We ran HSE06 on interstitial H in Ag6Mo10O33 (P-1) (remark: further charges may be stable) and found that its (+1/0) charge transition level above the VBM is 2.01 eV and its (+1/0) charge transition level below the CBM is 1.11 eV. We ran LDA on UO2 (Fm-3m) and found that its K0 is 237 GPa. In the lab, UO2 (Fm-3m) shows a bulk modulus of 209 GPa (from measured elastic constants). When Sr5Si3 (I4/mcm) is calculated with r2SCAN, the atomic volume is 32.4 Å^3/atom. In experiments on it, the volume is 32.17 Å³/atom (298 K, diffraction). We ran r2SCAN on Zr3Cu2Ga4 (C2/m) and found that its mean atoms-in-molecules (AIM) charge on Zr is 1.45 e, its mean atoms-in-molecules (AIM) charge on Cu is -0.68 e and its mean atoms-in-molecules (AIM) charge on Ga is -0.74 e. When Pt2In2B (Immm) is calculated with PBEsol, the atomic volume is 16.5 Å^3/atom. When NiRhO4 (Cmmm) is calculated with r²SCAN+U, the imaginary dielectric function ε2 (interband only) at 3 eV is 4.4 and the imaginary dielectric function ε2 (interband only) at 5 eV is 6.7. When LiRhCl4 (P2/m) is calculated with r²SCAN+SOC, the valence-band spin-splitting energy is 0.00 meV, the valence-band linear Rashba/Dresselhaus spin-splitting coefficient is 0.00 eV Å, the energy separation of the spin-split conduction bands is 0.00 meV and the conduction-band spin-splitting coefficient α is 0.00 eV Å. We ran r²SCAN+rVV10 on tetragonal rubidium hexabromotellurate and found that its electron effective mass m* is 0.48 m_0. We ran r²SCAN+rVV10 on C10H8N2O2 (C2/c) and found that its C 2p electron count per atom (filled states) is 2.8, its band center ε_2p − E_VBM of occupied C states is -5.19 eV, its H 1s electron count per atom (filled states) is 0.7, its band center ε_1s − E_VBM of occupied H states is -6.16 eV, its O 2p electron count per atom (filled states) is 4.5 and its band center ε_2p − E_VBM of occupied O states is -2.48 eV. When LaCu7Zn5 (Imm2) is calculated with r2SCAN, the atomic volume is 14.3 Å^3/atom. When chalcopyrite zinc tin phosphide (I-42d) is calculated with r²SCAN+rVV10, the formation energy from the elements is -0.27 eV atom⁻¹. In experiments on it, the formation enthalpy is -86.6 kJ/mol, or -0.224 eV/atom. When Li3RaSb2 (C2/m) is calculated with r²SCAN+rVV10 shifted to the HSE06 gap, the refractive index nb at 589 nm is 3.35, the refractive index at 589 nm normal to the bc plane is 3.47 and the nc(589 nm) is 3.70. We ran r2SCAN on SrMgInSn2 (I-4m2) and found that its Sn 5p electron count per atom (filled states) is 3.4 and its band center ε_5p − EF of occupied Sn states is -2.53 eV. When NiZnAl4 (I41/amd) is calculated with SevenNet-l3i5 (machine-learned potential) (remark: without LO-TO splitting), the highest-frequency Γ mode without LO–TO splitting is 327 cm^-1. We ran r2SCAN on the (110) Dy2LuPbB surface (P4/mmm) and found that its WF is 2.42 eV. When Sb on Ge's site in MgGeAs2 (I-42d) is calculated with DD-RSH-CAM, the E_ZPL (hole capture, initial charge 0) is 1.49 eV, the relaxation energy E_rel (hole capture, initial charge 0) is 0.31 eV, the mean phonon energy of the q → q + 1 hole-capture transition with q = 0 is 20 meV, the lower bound to the Huang-Rhys S factor for hole capture at a centre in charge state 0 is 15.2, the classical hole capture barrier (q = 0) is 1.14 eV and the free-to-bound emission peak (radiative hole capture, initial q = 0) is 1.18 eV. When a nanosheet of ordered GaTe0.5Se0.5 (P63mc) (3-layer-thick film) is calculated with LDA, the harmonic average of the effective mass of holes over crystal directions is 1.654 m_0. When ordered NiGe0.5Si0.5 (P21/m) (ε_biax = -1% in the (001) plane) is calculated with r2SCAN, the distance from silicon to the furthest atom in its first coordination sphere is 2.377 Å and the out-of-plane strain ε⊥ for the (001) orientation is 0.972 %. We ran r²SCAN+rVV10 on C12H18N4 (P21/c) and found that its shear modulus G is 4.9 GPa, its Young's modulus E is 12.8 GPa, its Poisson ratio is 0.32, its D_calc is 1.27 g cm⁻³, its bulk modulus is 11.1 GPa and its universal anisotropic index is 3.1. When Ta2Nb2W3As2 (I4/mmm) is calculated with r2SCAN, the atomic volume is 17.1 Å^3/atom. When C13H9NO4 (P-1) is calculated with r²SCAN+rVV10 shifted to the HSE06 gap, the refractive index at 589 nm at 30° to the c axis is 1.31, the index of refraction at 589 nm along a principal axis tilted 39° from b is 1.41 and the RI at 589 nm (vibration direction 51° from a) is 2.16. We ran GFN1-xTB (tight binding) on ordered GaP0.4As0.6 (C2) (in the In5P2As3 lattice) and found that its lowest optical-branch frequency at the BZ center (negative for an imaginary mode) is 77.00 cm^-1. When FeNiGaAl (Pmmm) is calculated with r2SCAN, the real permittivity ε′ at 633 nm is -5.2 and the imaginary part of the dielectric function at 633 nm is 20. We ran r2SCAN on GeV4Se4S4 (F-43m) and found that its band center ε_4p − EF of occupied Se states is -3.34 eV, its S 3p electron count per atom (filled states) is 4.6 and its band center ε_3p − EF of occupied S states is -4.08 eV. We ran r2SCAN on Hf2ZrGa (P4/mmm) and found that its shear modulus G is 62.6 GPa, its Young's modulus E is 158 GPa, its Poisson ratio is 0.26, its D_calc is 10.7 g cm⁻³, its bulk modulus is 111 GPa and its universal anisotropic index is 0.59. When La2Zn3Ga4Sn (P-4m2) is calculated with r2SCAN, the mean atoms-in-molecules (AIM) charge on La is 1.46 e, the mean atoms-in-molecules (AIM) charge on Zn is -0.27 e, the mean atoms-in-molecules (AIM) charge on Ga is -0.44 e and the mean atoms-in-molecules (AIM) charge on Sn is -0.33 e. We ran HSE06 on BeSiSb2 (I-42d) and found that its formation energy from the elements is 0.01 eV atom⁻¹. When Sc4SiPTe2 (P2/m) is calculated with r2SCAN, the bare intraband plasma frequency ħω_p is 3.22 eV, the lowest principal unscreened plasma frequency is 2.44 eV, the lowest-energy plasmon is 16.72 eV, the solar energy absorption of an opaque layer is 60 %, the fraction of daylight transmitted by a 10-nm-thick film is 39 % and the spectral width of the indefinite-permittivity range is 0.10 eV. When Cs2KGaH6 (Fm-3m) is calculated with r2SCAN, the computed energy band gap is 2.33 eV. When a P42/nmc ZrO2 (100)/Fd-3m Ca2Nb2O7 (110) stack is calculated with r²SCAN+rVV10, the interfacial work of separation is 1.68 J/m², the smallest cross-interface atomic separation is 1.87 Å and the interface dipole barrier is -0.244 eV. When IrNi7 (Fm-3m) is calculated with PBEsol+DMFT (remark: doubtful: differences from other cells or methods may come from unequal k-meshes, smearings or other settings), the highest long-lived on-site d-electron moment in the paramagnetic (PM) phase is 0.450 Bohr magnetons and the quasiparticle mass enhancement factor m*/mb is 1.936. When ZnSnTeO6 (P321) (calculated at 300 K) is calculated with r2SCAN, the lattice contribution to the thermal conductivity along a within one grain of size 100 nm is 3.4 W/m-K, the grain-interior phonon thermal conductivity parallel to b at 100 nm grain size is 3.4 W/m-K and the single-grain lattice thermal conductivity κl (c axis, 100 nm grain) is 3.6 W/m-K.